Crystal  Symmetry  System  Method  Remark  ω_max(Γ) [cm^-1]  lab value
TaHfWC3  I4mm, no. 107  -  PET-OMAD-S (machine-learned potential)  without LO-TO splitting  686  -
HfWC  P3m1  -  PET-OMAD-S (machine-learned potential)  without LO-TO splitting  636  -
Ca2N  R-3m  -0.75% biaxial strain in the (0001) plane  revPBE  without LO-TO splitting  403  -
columbium carbide (NbC)  P-6m2, no. 187  -  r2SCAN  without LO-TO splitting  496  NbC (Fm-3m): zone-centre TO phonon 17 THz (zone-centre optical mode, TO and LO not distinguished)
barium zinc niobium oxide (Ba3ZnNb2O9)  P-3m1, no. 164  -  r2SCAN  without LO-TO splitting  785  highest zone-centre phonon 783.7 cm⁻¹ (powder, 295 K, Raman)
Na4SnO3  Cc, no. 9  -  r2SCAN  without LO-TO splitting  598  -
hafnium zirconate (HfZrO4)  I4_1/a, no. 88  -  r2SCAN  without LO-TO splitting  712  -
Au2Pb  Fd-3m  +1.6% biaxial strain in the (001) plane, other dimensions held  PET-OMAD-S (machine-learned potential)  without LO-TO splitting  162  -
half-Heusler TiPtGe  F-43m, no. 216  pressure: 6 GPa  PBEsol  without LO-TO splitting  265  -
caesium calcium hydride (CsCaH3)  Pm-3m, no. 221  -  PBEsol  without LO-TO splitting  1047  -
rock-salt LaP  Fm-3m  at 8 GPa  PBE+rVV10L  without LO-TO splitting  196  -
rhombohedral lanthanum aluminium oxide  R-3c, no. 167  +1.5% [11-20] uniaxial strain  MACE-MPA-0 (machine-learned potential)  without LO-TO splitting  707  -
NbTa2CN2  P-6m2, no. 187  -  PET-OMat-S (machine-learned potential)  without LO-TO splitting  656  -
BaMg4  I4/mmm, no. 139  -  RPBE  without LO-TO splitting  213  -
zinc-blende SiGe  F-43m  -  PET-OMAD-S (machine-learned potential)  without LO-TO splitting  403  Si0.5Ge0.5 (diamond-type random alloy, Fd-3m): highest zone-centre phonon 490 cm⁻¹ (film, 300 K, Raman scattering)
beta-strontium carbodiimide  R-3m, no. 166  -  PBEsol  without LO-TO splitting  2045  -
VTiC  R3m, no. 160  -  PBEsol  without LO-TO splitting  702  -
ZrB2O4F2  Amm2, no. 38  -  HSE06  without LO-TO splitting  1465  -
half-Heusler magnesium silver antimonide  -  pressure: 1.5 GPa  PBEsol  without LO-TO splitting  189  -
RuIrSi2  P4/mmm  -  PBEsol  without LO-TO splitting  420  -
Zr2Te4O11Cl2  P-1, no. 2  -  r2SCAN+rVV10  without LO-TO splitting  927  -
iridium(IV) oxide (IrO2)  -  isolated sheet  r2SCAN  without LO-TO splitting  562  -
YGa2  P6/mmm, no. 191  (0001) in-plane biaxial strain of +2.4%  PBEsol  without LO-TO splitting  251  -
breithauptite (NiSb)  P63/mmc  +3% uniaxial strain along [0001]  r2SCAN  without LO-TO splitting  226  -
NbRuNiSi2  I-4m2, no. 119  -  PBEsol  without LO-TO splitting  559  -
IrCuAl2  P4/mmm, no. 123  -  PBEsol  without LO-TO splitting  398  -
chalcopyrite LiGaTe2  I-42d  -  PBEsol  without LO-TO splitting  321  highest zone-centre phonon 340 cm⁻¹ (Raman and infrared spectra)
wurtzite zinc monosulfide  P6_3mc, no. 186  -  PBEsol  without LO-TO splitting  337  ZnS (F-43m): highest zone-centre phonon 277.5 cm⁻¹ (16 K, Raman scattering)
rock-salt NaCl  Fm-3m, no. 225  -  PBE  without LO-TO splitting  152  NaCl (Fm-3m): highest zone-centre phonon 164 cm⁻¹ (film, far-infrared transmission)
Hf3CN2  P-3m1, no. 164  -  PET-MAD-S 1.6 (machine-learned potential)  without LO-TO splitting  585  -
B2 YZn  Pm-3m, no. 221  -  PBEsol  without LO-TO splitting  148  -
TaC2O4  Fmmm  -  r2SCAN+rVV10  without LO-TO splitting  1847  -